First-principles data

With r2SCAN+rVV10, we obtain for I4/mcm Mo5Ge3(100) on Pnma Sr2Si(100) a minimum distance across the interface d_min of 2.52 Å and an interface dipole (ID) of 2.13 eV. Calculations on Ta2CrFe (space group Fm-3m) (+2% biaxial strain in the (001) plane) with DFT (r2SCAN) yield a lowest optical phonon frequency at Γ (imaginary shown as negative) of 158.5 cm⁻¹. With HSE06 with spin–orbit coupling, we obtain for Hf2Ni2GaBi intermetallic (space group I-42d) a thermoelectric power of the undoped crystal at 300 K with density-of-states scattering of -587 μV K⁻¹, a thermoelectric power of the undoped crystal at 600 K with density-of-states scattering of -295 μV K⁻¹ and a thermoelectric power of the undoped crystal at 900 K with density-of-states scattering of -202 μV K⁻¹. With DFT-LDA, we obtain for Rb2K2Ag2AsP (space group Pm) an average electron effective mass of 0.33 m0. Calculations on Pb2Sn2Se2TeS (space group Cm) with hybrid DFT (HSE06) (remark: doubtful) yield an average electron effective mass of 0.14 m0. Measurements on Ba2ZnTeO6 (R-3m) find a band gap of 3.52 eV (12-layer polytype, powder, UV-visible absorption). With DFT (r2SCAN), we obtain for Ba2ZnTeO6 (space group R-3m) a computed bandgap of 2.77 eV. With vdW-DF-C09, we obtain for neutral W_Ti in TiW2Mo4Al intermetallic (space group R-3m) (32-atom simulation cell) an average DOS within approximately ±0.4 eV of the Fermi level of 0.773 states/eV per atom. With DFT (r2SCAN), we obtain for V3Co2Pt2 (space group Cmmm) a number of electrons in occupied 3d states per V atom of 3.9, a vanadium 3d band centre (filled states only, Fermi level at zero) of -1.97 eV, a number of electrons in occupied 3d states per Co atom of 7.8, a cobalt 3d band centre (filled states only, Fermi level at zero) of -2.55 eV, a number of electrons in occupied 5d states per Pt atom of 8.9 and a platinum 5d band centre (filled states only, Fermi level at zero) of -4.15 eV. With DFT (r2SCAN), we obtain for La2PtAuAl6 (space group P4mm) a product of resistivity and electron mean free path along the least favourable axis of 23.1 ×10⁻¹⁶ Ω m². Calculations on BaCo2(AsO4)2 (space group R-3) (at 600 K) with r2SCAN+U yield a 100 × F_cubic/F_harmonic at classical thermal displacements of 22, a Γ_4ph as a percentage of Γ_total for heat-carrying phonons of 19 and a percent of lattice heat conduction due to interband phonon tunneling of 27. Calculations on nickel beryllium silicide (Ni3Be2Si2) (space group R3m) with DFT (r2SCAN) yield a CIE 1976 lightness of 77, an a* of 5, a b* of 17 and a chroma C* of 18. With DFT (r2SCAN), we obtain for W2Cu5Pt7Ni2 intermetallic (space group I-42m) an average DOS within approximately ±0.4 eV of the Fermi level of 0.685 states/eV per atom. Calculations on Sb_Al in amorphous aluminum-oxygen (40 at.% Al and 60 at.% O) (averaged over sites) with DFT (r2SCAN) (remark: the same calculation in HSE06 failed its lab check; a learned potential made the glass) yield an ε(+2/+1) − Ev of 1.58 eV, an ε(+1/0) − Ev of 0.90 eV, an ε(0/-1) − Ev of 4.05 eV and an ε(+2/0) − Ev of 1.24 eV. With r2SCAN+rVV10, we obtain for a (0 1 0) slab of ordered CaSe0.8S0.2 (space group Immm) (outermost layer Ca5Se4S, subsurface Ca5Se4S, from the bulk band edges) a surface EA of 2.47 eV. Calculations on Nb3W5 intermetallic (space group Im-3m) ((001)-plane biaxial strain: -2.4%) with DFT (PBEsol) yield an average DOS within approximately ±0.2 eV of the Fermi level of 0.456 states/eV per atom, an E_strain of 28.48 meV per atom and an average in-plane stress (σxx + σyy)/2 (tensile > 0) of -11.97 GPa. With r2SCAN+rVV10 shifted to the HSE06 gap, we obtain for C9H13NO5 (space group P-1) a long-wavelength refractive index of 1.66, an electronic contribution to the dielectric constant of 2.74, a n(589 nm) of 1.69, a double refraction at long wavelengths of 0.269, a birefringence at a wavelength of 589 nm of 0.312 and an Abbe number of 27. Calculations on the (110) surface of Fe11Si5 (space group Pm-3m) with DFT (r2SCAN) yield a DFT-r2SCAN adsorption energy of atomic oxygen of -1.225 eV. Calculations on a sheet of Ga4TeSeS2 (+1.5% uniaxial strain along a shortest lattice vector, other dimensions held) with DFT (PBEsol) (remark: doubtful) yield a valence band maximum below the vacuum level of 5.76 eV. Calculations on Tl3VSe4 (space group I-43m) with r2SCAN+rVV10 yield an average electron effective mass of 2.00 m0. Calculations on Ruddlesden–Popper Sr3V2O7 (space group I4/mmm) with r2SCAN+U yield a maximum sphere-projected spin moment of 0.75 Bohr magnetons. Calculations on calcium zirconium oxide (CaZrO3) (space group R3c) (at T = 600 K) with DFT (r2SCAN) yield a lattice thermal conductivity of 4.4 W/(m K), a phonon thermal conductivity of the isotopically pure crystal of 4.4 W/(m K), a polycrystalline lattice thermal conductivity (100 nm grain size) of 3.4 W/(m K), a lattice thermal diffusivity (D_lat) of 1.5 mm²/s, a CV per unit volume of 2.94 MJ/(m³ K) and an anharmonic phonon linewidth as a percentage of phonon frequency (weighted by heat capacity) of 4.4. Calculations on FeRuRhSn (space group F-43m) with r2SCAN with spin–orbit coupling yield a Fe orbital magnetic moment (spin quantization axis along a) of 0.052 Bohr magnetons, a Ru orbital magnetic moment (spin quantization axis along a) of 0.012 Bohr magnetons and a Rh orbital magnetic moment (spin quantization axis along a) of 0.025 Bohr magnetons. Calculations on potassium indium sulfide (KInS2) (space group R3m) with DFT (PBEsol) yield a bulk modulus B of 48 GPa. Calculations on calcium lanthanum copper sulfide (CaLa4Cu6S10) (space group P-1) with r2SCAN with spin–orbit coupling yield an intrinsic electron or hole concentration at 900 K of 6e+15 cm⁻³.